Simulation summary

C10H5F4MnO2 (P-1) | r2SCAN+rVV10 | second-order elastic constant C24: 2.1 GPa | second-order elastic constant C25: -0.1 GPa | second-order elastic constant C26: 0.0 GPa | second-order elastic constant C34: 1.6 GPa | second-order elastic constant C35: -0.5 GPa | second-order elastic constant C36: -0.7 GPa
Tl3Mn2ZrTe6 (C2/m) | r2SCAN+rVV10 | NN Mn–Te separation: 2.88 Å | NN Zr–Te separation: 2.91 Å | NN Tl–Te separation: 3.33 Å
In2Te5(I) (Cc) | r2SCAN+rVV10 | VBM-referenced center of mass of the occupied Te 5p partial DOS: -2.35 eV
GeNbS2 (P6_3/mmc) | r2SCAN | CIELAB lightness L*: 71 | color coordinate a*: 3 | CIELAB yellow-blue coordinate b*: 1 | chroma C*: 3
In0.6875Ga0.3125P/InP on InP(110) | HSE06 + spin-orbit coupling | conduction band step from In0.6875Ga0.3125P to InP: 0.047 eV | valence band step from InP to In0.6875Ga0.3125P: 0.108 eV | calculated bandgap of In0.6875Ga0.3125P: 1.230 eV | calculated bandgap of InP: 1.384 eV
Hg (P6/mmm), (0001) surface, Hg-terminated, with 2 Hg beneath and, on the other side, terminated by 2 Hg, with Hg beneath | r2SCAN | averaged surface energy E_surf: 0.23 J/m2 | mean direction-averaged surface stress (tensile positive): 0.1 N/m
NaCoMnCl6 (C2/c) | r2SCAN+U | opposite-spin valence band edge below the VBM: 0.27 eV | onset of opposite-spin states above the bottom of the conduction band: 2.29 eV
Ge3As2Te6 (R-3m) | r2SCAN+rVV10 | second-order elastic constant C11: 102 GPa | second-order elastic constant C12: 22.4 GPa | second-order elastic constant C13: 24.3 GPa | second-order elastic constant C33: 46.3 GPa | second-order elastic constant C44: 31.4 GPa | second-order elastic constant C14: -13.3 GPa
Cs4Bi2O5 (C2/m), (11-1) surface | r2SCAN+rVV10 | surface energy: 0.29 J/m2
K2CuAuBr6 (I4/mmm) | r2SCAN+rVV10 shifted to the HSE06 gap | calculated absorption onset energy minus bandgap: 0.09 eV | lowest photon energy with direct absorption coefficient α_dir ≥ 10 μm⁻¹: 0.75 eV | theoretical maximum power conversion efficiency of a 0.5 μm thick solar cell from direct absorption: 18.8 %
AgCdInSe3 (Cm), In on Cd's site | HSE06 | (+1/0) level relative to the valence band maximum: 0.73 eV | donor ionization energy (+1/0): 0.01 eV
V6O5F19 (P1) | r2SCAN+U+rVV10 | hole mass along the a-axis: 16 m₀
TaPd2 (I4/mmm), (001) surface, 8.4 Å thick | HSEsol | electronic DOS in a window of about ±0.2 eV centered on the Fermi energy: 0.733 states/eV per atom
Li2C6H2O4·2H2O (C2/m) | r2SCAN | net spin moment: 0.00 μB per atom
Ni2MnIn (I4/mmm) | r2SCAN | mean atomic volume: 13.7 Å^3/atom [measured: Ni2MnIn (Fm-3m): volume 13.96 Å³/atom (diffraction)]
Ca(AsF6)2 (I-42d) | r2SCAN (remark: signs depend on the cell's orientation) | linear electro-optic coefficient r41: 0.41 pm/V | linear electro-optic coefficient r63: -0.11 pm/V